DFT results

formula	space group	method	remark	volume [Å³/atom]	measured
SrRh6As4	P-6m2	DFT-LDA	-	15.2	volume = 15.66 Å³/atom (diffraction)
NiCu2Au	I-4m2	DFT (r2SCAN)	-	12.7	-
Mo3Rh	Pm-3n	DFT (r2SCAN)	-	15.2	-
BaAu2PbTe4	I222	DFT-LDA	doubtful: it relaxed to a cell whose proportions differ from the given one's by over 8%	31.1	-
LiCaMoO4Cl	P21/m	DFT (r2SCAN)	-	18.1	-
TaNiSi3	P2/m	hybrid DFT (HSE06)	-	14.0	-
Ti4MnCo3	P4/mmm	DFT (r2SCAN)	-	13.2	-
ordered NaBa0.5Sr0.5As	P-4m2	DFT (PBEsol)	-	32.1	-
Sr2NiBiN	P4/mmm	DFT (r2SCAN)	-	23.5	-
C15 ZrCr2	Fd-3m	HSE03	-	14.7	volume = 15.65 Å³/atom (diffraction)
Nb12RhAu3	Pmmm	DFT (r2SCAN)	-	17.6	-
ZrNiGe	P63mc	DFT (r2SCAN)	-	15.9	-
MgGa2GeO6	C2/c	DFT (r2SCAN)	-	11.8	-
YAg2O4	C2/c	DFT (r2SCAN)	-	12.6	-
ordered In0.6Ga0.4P0.8Sb0.2	R3m	GFN1-xTB (tight binding)	-	25.9	-
VBe12	I4/mmm	DFT (r2SCAN)	-	8.3	-
La2Ni3Ge	R-3m	hybrid DFT (HSE06)	doubtful: it relaxed to a cell whose proportions differ from the given one's by over 8%	17.6	-
BaCaMgAsP	Cmc21	r2SCAN+rVV10	-	27.2	-
HgSc4As4Se	R3m	DFT (PBEsol)	-	27.8	-
CdZn2S3	Cc	Stillinger-Weber (force field)	-	21.4	-
SrPu(BO3)2	R-3	r2SCAN+U	-	13.3	-
Sc3TiRu4	P4/mmm	DFT (r2SCAN)	-	15.8	-
Nb4W	I4/m	rev-vdW-DF2	-	17.4	-
Y2Ga2Ge	C2/m	DFT (r2SCAN)	-	21.9	-